monoclinic Ag2ZrTe3 (silver zirconium telluride) (#12), (100) surface, Ag termination above Te, from the bulk band edges by HSE06 hybrid DFT -> surface electron affinity 3.97 eV
orthorhombic TlRuOsO6 (thallium ruthenium osmium oxide) (#46) by r2SCAN meta-GGA -> magnetic moment 0.00 μB/atom
cubic platinum (Pt) (#229) by r2SCAN meta-GGA -> states at Fermi level with spin-orbit coupling 0.92 per eV per atom, cohesive energy with spin-orbit coupling 5.04 eV/atom [expt.: Pt (fcc, Fm-3m): cohesive energy 564 kJ/mol (0 K)]
tetragonal potassium bifluoride by DFT (PBEsol) (remark: without LO-TO splitting) -> highest zone-center phonon 1572 cm-1 [expt.: highest zone-centre phonon 1450 cm⁻¹ (infrared absorption between 90 and 293 K)]
tetragonal CaScAs (calcium scandium arsenide) (#139) by r2SCAN meta-GGA -> interband ε2 (0.5 eV) 11, interband ε2 (0.75 eV) 8.6, interband ε2 (1 eV) 8.3, interband ε2 (1.25 eV) 6.3, interband ε2 (1.5 eV) 6.0, interband ε2 (2 eV) 4.4
rhombohedral CdMn3Se2Te2 (#160), at 2 GPa by SevenNet-0 (machine-learned potential) (remark: not the ground state) -> volume 28.8 Å³/atom
monoclinic Sr2NCl3 (#12) by r2SCAN+rVV10 -> volume 23.8 Å³/atom
rhombohedral K2Ca(CO3)2 (#166) by rVV10 -> elastic constant C33 57.1 GPa, elastic constant C44 12.8 GPa, elastic constant C66 43.6 GPa